Lattice constant a: theory against experiment

graphite (C) (P63/mmc)
- calculated, LDA: 2.445 Å
- calculated, optB86b-vdW: 2.467 Å
- calculated, r²SCAN: 2.456 Å
- calculated, r2SCANh: 2.451 Å
- calculated, r2SCAN0: 2.443 Å
- calculated, GGA-PBEsol: 2.459 Å
- calculated, rVV10: 2.47 Å
- calculated, PBE+D3: 2.465 Å
- lab: 2.456 Å (graphite)
- lab: 2.46 Å (graphite)
- lab: 2.461 Å (graphite (A9))

TiCu (P4/nmm)
- calculated, LDA: 3.043 Å
- lab: 3.11 Å (TiCu type (B11), Ti-rich side)
- lab: 3.107 Å (γ, B11)

HoBi2O4I (P4/mmm)
- calculated, GGA-PBEsol: 3.89 Å
- lab: 3.897 Å (diffraction)

Fe3GaN (Pm-3m)
- calculated, GGA-PBEsol: 3.683 Å
- calculated, r²SCAN: 3.695 Å
- lab: 3.797 Å (powder, X-ray diffraction)

CoRh2S4 (Fd-3m)
- calculated, r²SCAN: 9.604 Å
- calculated, GGA-PBEsol: 9.515 Å
- lab: 9.8 Å (spinel)
- lab: 9.74 Å (spinel)
- lab: 9.71 Å (spinel)

Re2Al (I4/mmm)
- calculated, GGA-PBE: 2.998 Å
- calculated, PBE0: 2.988 Å
- calculated, r²SCAN: 2.984 Å
- calculated, r2SCAN0: 2.977 Å
- calculated, rev-vdW-DF2: 2.986 Å
- calculated, GGA-PBEsol: 2.967 Å
- calculated, LDA: 2.954 Å
- calculated, HSE06: 2.986 Å
- lab: 2.98 Å (powder)

Mo2Co21B6 (Fm-3m)
- calculated, GGA-PBE: 10.44 Å
- lab: 10.505 Å (Cr23C6 type (tau))

rock-salt AgF (Fm-3m)
- calculated, LAK: 4.995 Å
- calculated, revTPSS: 4.911 Å
- calculated, r²SCAN: 4.919 Å
- calculated, GGA-PBEsol: 4.881 Å
- calculated, PBE0: 4.992 Å
- calculated, BEEF-vdW: 5.101 Å
- calculated, vdW-DF3-opt2: 4.936 Å
- calculated, GGA-PBE: 5.014 Å
- lab: 4.936 Å (rock salt, 300 K, powder X-ray diffraction)
- lab: 4.92 Å (cF8)
- lab: 4.93 Å (NaCl type)
- lab: 4.94 Å (rock-salt)

LiMg2Tl (Fm-3m)
- calculated, GGA-PBE: 7 Å
- calculated, r²SCAN: 6.887 Å
- lab: 6.837 Å (diffraction)

Pt8In2P (P4/mmm)
- calculated, GGA-PBE: 4.004 Å
- calculated, r²SCAN: 3.971 Å
- lab: 3.95 Å (tetragonal)

UOTe (P4/nmm)
- calculated, GGA-PBEsol: 3.939 Å
- lab: 4.004 Å (PbFCl type)
- lab: 4.012 Å (diffraction)
- lab: 4 Å (PbFCl type)

ErCuAl (P-62m)
- calculated, GGA-PBEsol: 6.937 Å
- lab: 6.976 Å (296 K, X-ray diffraction)

PrSeF (P4/nmm)
- calculated, GGA-PBEsol: 3.987 Å
- lab: 4.05 Å (PbFCl type)
- lab: 4.053 Å (X-ray diffraction)

La3Ga5SnO14 (P321)
- calculated, HSE06: 8.281 Å
- calculated, r²SCAN: 8.281 Å
- lab: 8.251 Å (diffraction)

KAgSe (P4/nmm)
- calculated, r²SCAN: 4.508 Å
- calculated, GGA-PBEsol: 4.441 Å
- calculated, HSE06: 4.543 Å
- lab: 4.52 Å (PbFCl type, X-ray diffraction)

ErPd2Si2 (I4/mmm)
- calculated, GGA-PBEsol: 4.091 Å
- lab: 4.099 Å (tetragonal ThCr2Si2-type, 300 K, powder X-ray diffraction)
- lab: 4.072 Å (diffraction)